First-principles data

[DFT-r2SCAN] MgAg6Sn (P4/mmm): field gradient Vzz (Mg) = -0.59 ×10²¹ V/m², field gradient's asymmetry (Mg) = 0.00, quadrupole coupling size (Mg) = 2.82 MHz, highest NQR line (Mg) = 0.845 MHz, field gradient Vzz (Sn) = -1.19 ×10²¹ V/m², field gradient's asymmetry (Sn) = 0.00
[PBEsol + SOC] tetragonal BiLa5Te4 (I4/mmm): resistivity at 300 K = 27 μΩ cm
[an optimally tuned hybrid with spin-orbit coupling] monoclinic In2Na2SiS6 (Cc), r2SCAN-optimized structure: calculated least direct gap = 4.37 eV [experiment: band gap = 3.27 eV (monoclinic)]
[DFT-r2SCAN] triclinic Nb2TaTi4 (P-1): unscreened plasma energy of free electrons = 3.65 eV, least unscreened plasma energy over polarisations = 3.45 eV, lowest plasmon = 18.86 eV, plasmonic quality −ε1/ε2 at 633 nm = 0.25, sunlight absorbed by an opaque piece = 36 %, daylight through a 10 nm film = 26 %
[HISS] ScCuOS (P4/nmm), (100) surface, 14.4 Å film (remark: doubtful: the cells may differ in a second way, such as a distortion that only some of them made, so their differences needn't come from the stated change): surface electron affinity = 1.9 eV
[r²SCAN-L] C15 Mo2Hf: lattice constant a = 7.563 Å [experiment: a = 7.555 Å (diffraction)]
[DFT-r2SCAN] tetragonal SnZnP2 (P-4m2): strongest Raman line = 336 cm-1, strongest Raman line percent of area = 46, strongest Raman line efficiency = 9000 ×10⁻⁹ per cm per sr, total Raman efficiency = 20000 ×10⁻⁹ per cm per sr, mean electronic permittivity = 10.66 [experiment: SnZnP2 (disordered zincblende, F-43m): electronic permittivity = 8.3 (300 K)]
[DFT-r2SCAN] MgCd2Te3 (Imm2), temperature: 300: lattice thermal conductivity along c at 300 K by the Boltzmann equation in r2SCAN = 4.92 W/(m K)
[DFT-r2SCAN] tetragonal Ga3Pt4La2P (P-4m2): mean Bader charge (La) = 1.67 e, mean Bader charge (Pt) = -1.11 e, mean Bader charge (Ga) = 0.47 e, mean Bader charge (P) = -0.28 e
[DFT-PBEsol] tetragonal Sc7ZrSb4 (I-42m): lowest optical phonon at the zone centre (negative if imaginary) = 86.56 cm⁻¹
[PET-OMat-S (machine-learned potential)] tetragonal PtZr2Si2 (P4/mbm): shear modulus (Hill average) = 79.84 GPa, Young's modulus (Hill average) = 204.9 GPa, elastic constant C11 = 244.5 GPa, elastic constant C12 = 94.15 GPa, elastic constant C13 = 131.3 GPa, elastic constant C33 = 213.2 GPa
[DFT-r2SCAN] tetragonal AlGa3P4 (I-42m), temperature: 600 K: median free path (heat carriers) = 330 nm, median speed (heat carriers) = 3.4 km/s, median lifetime (heat carriers) = 94 ps